Calculated properties

With GGA-PBE, we obtain for rock-salt BaSe a volume per atom of 36.9 Å³/atom. When it is measured, the volume is 35.94 Å³/atom (diffraction). With r2SCAN + spin-orbit coupling, we obtain for holes in MgAl2Te3Se (space group P1, no. 1) a max. power factor/τ (T = 300 K) of 14 ×10¹⁰ W/(m K² s), a max. power factor/τ (T = 600 K) of 29 ×10¹⁰ W/(m K² s) and a max. power factor/τ (T = 900 K) of 36 ×10¹⁰ W/(m K² s). With r2SCAN+rVV10, we obtain for BaAu2Sb2 (space group P21/m) a total DOS at the Fermi energy calculated with SOC of 0.37 per eV per atom. Calculations on MgZn5Te6 (space group P3m1) with r2SCAN meta-GGA (remark: without LO-TO splitting) yield a top zone-centre optical mode of 289 1/cm. Calculations on La2Ce3PuN6 (space group C2/m) with r2SCAN meta-GGA yield a total DOS at the Fermi energy calculated with SOC of 0.74 per eV per atom. With rVV10, we obtain for a 2D sheet of In2PbF4 (space group I4/mmm, no. 139) (4-layer slab) a cleavage energy of 0.46 J/m². Calculations on Mg5InAl2 (space group I4/mcm) with r2SCAN meta-GGA yield a magnitude of the Al quadrupole coupling constant of 2.04 MHz and a highest-frequency Al NQR line of 0.608 MHz. With BSE on r2SCAN, we obtain for AgBF4 (space group Pnma) a linear dichroism at the F 1s absorption edge of 2.07 Mb and a BSE core-exciton binding energy of the first F K-edge peak of 0.7 eV.